Simulation summary

Compound; Symmetry; System; Theory; Remark; Result; lab value
TiNi4Al5; P4/mmm; -; r2SCAN; metallic, and in good metals electrons carry most of the heat; "electronic thermal conductivity LσT at 300 K (Wiedemann–Franz) 57 W/m·K; B/G 1.96; compressional wave velocity 7.00 km s⁻¹; transverse acoustic velocity 3.86 km s⁻¹; Debye velocity 4.30 km s⁻¹; ΘD 551 K; theoretical minimum κL 1.5 W/m·K"; -
PbRuF6; R-3; on the lattice of PbMnF6; SevenNet-0 (machine-learned potential); -; lowest zone-center optical phonon frequency (negative if imaginary) 74.68 cm^-1; -
Cs3Cu2MnBr8; P-3m1, No. 164; -; r²SCAN+U+rVV10; -; "orbital-resolved DOS at EF for Cu 3d (eV⁻¹ per Cu atom) 1.42; orbital-resolved DOS at EF for Mn 3d (eV⁻¹ per Mn atom) 0.18; orbital-resolved DOS at EF for Br 4p (eV⁻¹ per Br atom) 0.30"; -
Sr3Se2S; P-3m1, No. 164; -; r²SCAN + spin-orbit coupling; -; "depth of the split-off band below the valence-band maximum 0.33 eV; spin splitting of the valence band 0.00 meV; k-linear spin-splitting coefficient of the valence band 0.00 eV Å; conduction band spin-splitting energy 0.00 meV; conduction band spin splitting parameter αc 0.00 eV Å"; -
C16H16FN3O4; P-1, No. 2; -; r²SCAN+rVV10; -; "per-atom electron population of the occupied C(2p) states 2.6; VBM-referenced center of mass of the occupied C 2p partial DOS -5.47 eV; per-atom electron population of the occupied H(1s) states 0.6; VBM-referenced center of mass of the occupied H 1s partial DOS -5.96 eV; per-atom electron population of the occupied O(2p) states 4.4; VBM-referenced center of mass of the occupied O 2p partial DOS -4.71 eV"; -
ThIrBi (110) surface; F-43m, No. 216; thickness t = 4.8 Å; PBEsol; -; surface electron affinity χ 3.16 eV; -
Rb2Bi2(SeO3)3F2; Cm; -; r2SCAN; -; "largest linear electro-optic coefficient 24.1 pm/V; largest product of the cubed refractive index and the Pockels coefficient 159 pm/V; highest n³r normalized by the relative permittivity in the field direction 6.52 pm/V"; -
V5W5Cr2; C2/m, No. 12; -; r2SCAN; -; K0 256 GPa; -
ZnCdTi2O6; R3, No. 146; periodic 1/1 multilayer; RPA@r²SCAN; -; formation energy per atom -2.51 eV/atom; -
BaSr2Zn3O6; C2, No. 5; -; PBEsol; -; "average ε∞ 4.099; n∞ (orientational average) 2.025"; -
WPd2Cu; R3m; -; r2SCAN; -; "avg. Bader charge (W) 0.57 e; avg. Bader charge (Pd) -0.35 e; avg. Bader charge (Cu) 0.14 e"; -
Li3AlF6; R3, No. 146; -; r²SCAN0; -; calculated energy band gap 12.49 eV; -
MgZnHfO4; Imma, No. 74; -; r2SCAN; -; "single-axis rms displacement u_rms (Mg, 298 K) 0.074 Å; single-axis rms displacement u_rms (Zn, 298 K) 0.076 Å; single-axis rms displacement u_rms (Hf, 298 K) 0.064 Å; single-axis rms displacement u_rms (O, 298 K) 0.071 Å"; -
Y2NiAuGa4; Amm2, No. 38; -; r2SCAN; metallic, and in good metals electrons carry most of the heat; "B/G 1.70; compressional wave velocity 4.75 km s⁻¹; transverse acoustic velocity 2.73 km s⁻¹; Debye velocity 3.03 km s⁻¹; ΘD 344 K; theoretical minimum κL 0.83 W/m·K"; -
LaRuIn2; Cmcm; -; r2SCAN; -; "plasma frequency 3.69 eV; root-mean-square Fermi velocity 5.46 ×10⁵ m/s; ρλ 20.9 ×10⁻¹⁶ Ω m²; smallest intraband plasma frequency 2.06 eV; ωp,max 4.43 eV; resistivity × MFP along the best axis 14.7 ×10⁻¹⁶ Ω m²"; -
CrNi8; I4/mmm; -; GAM; -; magnetic moment 0.79 μB per atom; CrNi8 (alloy, Fm-3m): saturation moment per atom = 0.0415 μB (5 K, SQUID magnetometry)
CaHfO3–SrSnO3 heterointerface on GdScO3(001); -; -; a dielectric-dependent hybrid + spin-orbit coupling; this method failed a lab check: barrier for electrons; conduction band step from CaHfO3 to SrSnO3 -2.59 eV; -
ScF3; P6322; -; r2SCAN; -; electronic dielectric permittivity εel (r2SCAN meta-GGA) 2.33; -
Ba4SiAt4; C2/m; -; r²SCAN+rVV10; -; formation energy per atom -1.41 eV/atom; -
Ag7ZnAl4; C2/m, No. 12; -; r2SCAN; -; "wavelength of the reflectance dip 460 nm; reflectance R(λ_dip) 63 %"; -
BaHSBr; P6_3mc, No. 186; -; r²SCAN+D3(BJ)-ATM; -; atomic volume 29.3 Å³ per atom; -
FeGa2Al6; P-62m; (10-10) surface, 12.1 Å film; PBEsol+DMFT; -; "long-time d-shell moment in the paramagnet (maximum over sites) 0.485 μ_B; maximum equal-time d-shell moment 1.666 μ_B; quasiparticle mass enhancement factor m*/mb 1.497"; -
sinoite (Si2N2O); -; phosphorus-on-silicon substitution next to a phosphorus-on-silicon substitution (P(Si)–P(Si)); HSE06; "some electrons of P_Si–P_Si(-4) may be the host's own; P_Si–P_Si(-4) may not be converged"; "(2-/4-) charge transition level above the VBM 6.29 eV; (2-/4-) charge transition level below the CBM 0.31 eV"; -
KTlZn2As2; P-3m1, No. 164; using the KTlZn2P2 cell parameters; SCAN; -; me* 0.31 m_e; -